DFT results

At the HSE12s level, Zn₂SnGeS₆ (R3) shows a calculated minimum direct energy gap of 2.208 eV. At the PET-OMAD-S (machine-learned potential) level, Cs₂RbTlCl₄ (I4/mmm) (remark: without LO-TO splitting) shows a highest-frequency Γ mode without LO–TO splitting of 136 cm^-1. At the r²SCAN level, Ag10W3O14 (P2) shows a theoretical density of 7.45 g/cm³, a decomposition energy ΔE_d (compound minus competing phases) of 44 meV/atom and a cohesive energy of 4.51 eV/atom. At the r²SCAN+U level, Am₂TaVO₆ (P2₁/c) shows an Am 6d PDOS at E_F (states/eV/Am atom) of 0.043, an Am 5f PDOS at E_F (states/eV/Am atom) of 3.41, a Ta 5d PDOS at E_F (states/eV/Ta atom) of 0.064, a V 3d PDOS at E_F (states/eV/V atom) of 0.047 and an O 2p PDOS at E_F (states/eV/O atom) of 0.073. At the r²SCAN+rVV10 level, La₄YSe₅ (I4/m) shows a reflectivity at 450 nm of 15 %, a reflectivity at 550 nm of 28 %, a reflectivity at 633 nm of 44 % and a reflectivity at 650 nm of 51 %. According to r²SCAN+rVV10, Rb₂CeSnSe₄ (P2/m) has a splitting of the top two valence bands of 1.06 eV. At the r²SCAN + SOC level, p-type conduction in Ca₃SnF₂ (Cmcm) (remark: The undoped crystal's own electrons and holes change the coefficient by 10 μV/K or more up to 10¹⁸ per cm³ at 900 K, and the second set's often at heavier doping and lower temperature too. Those values hang on the gap, and on giving electrons and holes the same relaxation time. r2SCAN usually makes a gap too narrow. HSE06 gives these bands a gap of 1.39 eV) shows a largest ratio of power factor to scattering time at 300 K of 7.2 ×10¹⁰ W/(m K² s), a largest ratio of power factor to scattering time at 600 K of 14 ×10¹⁰ W/(m K² s) and a largest ratio of power factor to scattering time at 900 K of 24 ×10¹⁰ W/(m K² s). According to r²SCAN+rVV10, the BaSr₃Ag₄Bi₄ (201̄) surface (C2/m) has a surface ionization energy of 2.72 eV. According to r²SCAN+rVV10, Ir₂I₅Br (Cm) has a formation enthalpy of -0.52 eV/atom. At the SCAN+rVV10 level, the Bi₂SeO₆ (110) surface (Ccce) (5.3 Å thick layer) shows a surface ionization energy of 6.68 eV. According to r²SCAN, Mg₆S₂Te₃Se (Cm) has an ε(0) of 7.2. According to r²SCAN, ZrPd₂Ag (Pmmn) (remark: metallic, and in good metals electrons carry most of the heat) has a Pugh's ratio B/G of 2.99, a longitudinal elastic wave velocity (v_l) of 4.76 km/s, a transverse speed of sound of 2.29 km/s, a v_m of 2.57 km/s, a Debye temperature T_D of 299 K and a minimum lattice thermal conductivity κ_min of 0.79 W/(m K). At the HSE level, BiSiSe₃ (R3̄) shows a calculated E_g (direct) of 1.30 eV, a calculated band-gap energy (incl. SOC) of 0.72 eV and a calculated lowest direct bandgap including spin-orbit interaction of 0.72 eV. According to r²SCAN+rVV10, Ce₂Y₂O₇ (Fd3̄m) has a magnetic moment of 0.00 μ_B/atom. At the r²SCAN+rVV10 level, CuInSe₂ (103) covered by CaCN₂ (011̄2) shows a work of separation of 0.563 J/m^2, a shortest film–substrate distance of 2.34 angstrom and a dipole-induced potential shift at the interface of -2.20 eV. According to r²SCAN + SOC, TlMnScSe₃ (Cmcm) has a MAE density of 0.13 MJ/m³ and a magnetocrystalline energy of 0.12 meV per magnetic atom. According to r²SCAN, Ca₂Si₅N₈ (P2₁) has an incompressibility of 147 GPa. According to MN12-SX, P2O3 (P21/m) has a calculated E_gap of 4.96 eV. According to HSE, substitutional S in orthorhombic black phosphorus has a (+1/0) defect level above the top of the valence band of 0.04 eV and a (0/-1) defect level above the top of the valence band of 0.39 eV. At the r²SCAN level, SrMg₂PtSn (I4mm) shows a Sr-site V_zz of 5.24 ×10²¹ V/m², a Sr-site field-gradient asymmetry parameter of 0.00, a magnitude of e²qQ/h at the Sr site of 38.6 MHz, a highest pure quadrupole resonance frequency of strontium of 6.44 MHz, a Mg-site V_zz of -1.17 ×10²¹ V/m² and a Mg-site field-gradient asymmetry parameter of 0.02. According to SCAN, cadmium telluride has a calculated E_g (direct) of 0.96 eV. Experiment gives it a band gap of 1.45 eV (bulk). At the DFT-LDA level, L12 Pt3Pb (Pm-3m) shows a V/N of 16.5 Å³ per atom. In experiments on it, the volume is 16.71 Å³/atom (diffraction). At the r²SCAN level, Na2Hf2Sb2O (I4/mmm) shows a magnetic moment of 0.00 μ_B/atom. At the r²SCAN level, Y₅In (Cmmm) shows an elastic stiffness C44 of 35.2 GPa, an elastic stiffness C55 of 33.4 GPa and an elastic stiffness C66 of 33.5 GPa. At the r²SCAN with HSE06 band edges level, S on N's site in Sr2VN3 (C2/c) (site 8f at 0.22 0.34 0.37) (remark: further charges may be stable) shows a ZPL energy for hole capture by the 0 charge state of 2.03 eV, a Franck–Condon shift for hole capture at charge 0 of 0.42 eV, an average phonon energy for hole capture in charge state 0 of 83 meV, a HR factor S, lower limit (h⁺ capture, charge state 0) of 5.0, a classical barrier for nonradiative hole capture in charge state 0 of 1.56 eV and a free-to-bound emission peak (radiative hole capture, initial q = 0) of 1.62 eV. According to r²SCAN, YFeAl11 (C2/m) has a magnetic moment of 0.00 μ_B/atom. According to r²SCAN, PuRhHg (Cmcm) has a Rh-site V_zz of -14.7 ×10²¹ V/m² and a Rh-site field-gradient asymmetry parameter of 0.47. According to r²SCAN+rVV10, SrBi₂Ta₂O₉ (100) covered by SrMoO₄ (001) has a shortest film–substrate distance of 2.35 angstrom and a dipole-induced potential shift at the interface of -1.04 eV. According to r²SCAN+rVV10 with HSE06 band edges, a Cl atom occupying a S lattice site in potassium lanthanum sulfide (R3̄m) (at the defect's most favorable μ limit) has a charge-state +1 formation energy (E_F at the VB maximum) of -2.17 eV and a charge-state 0 formation energy (E_F at the VB maximum) of 1.25 eV. At the r²SCAN+rVV10 level, YB (R3̄m) (remark: metallic, and in good metals electrons carry most of the heat) shows a r²SCAN Wiedemann-Franz electronic thermal conductivity κ_el at 300 K of 17 W/(m K), a Pugh's ratio B/G of 2.71, a longitudinal elastic wave velocity (v_l) of 5.08 km/s, a transverse speed of sound of 2.53 km/s, a v_m of 2.83 km/s, a Debye temperature T_D of 328 K and a minimum lattice thermal conductivity κ_min of 0.85 W/(m K). According to GGA-PBEsol, CoPbGe (F4̄3m) (wavelength: 555, thickness: 200) has a CIELAB yellow-blue coordinate b* of 1, a CIELAB chroma of 5, a solar-weighted absorptance of a planar surface of 40 %, a visible light transmittance of a film 200 nm thick of 0.00 %, a hyperbolic bandwidth of 0.00 eV and a ΔR between polarizations at 555 nm of 0 points. According to r²SCAN+U, a neutral Y vacancy in Y₅Mo₂O₁₂ (C2) (Y-rich chemical potential, lattice site 4c, frac. coords. [0.19, 0.5, 0.32]) has a defect formation enthalpy ΔH_f of 8.65 eV.